Calculated properties

ordered Na0.5Li0.5AuF4 [C2/m, No. 12] by G0W0+BSE => binding energy of the lowest direct exciton 4.630 eV
Zr2CrHf2Mn [Cmcm] by r²SCAN (remark: without LO-TO splitting) => top optical phonon 277 cm⁻¹
YbCo2Si2 [I4/mmm] by r²SCAN => net moment 0.07 μB per atom [measured: saturation moment per atom = 0.136 μB (in a saturating field, along c, 0.05 K, Faraday magnetometry)]
Cr3Si (110) grown on ZrSi2 (010) by r2SCAN+rVV10 => work of separation 5.28 J/m², shortest distance across 2.25 Å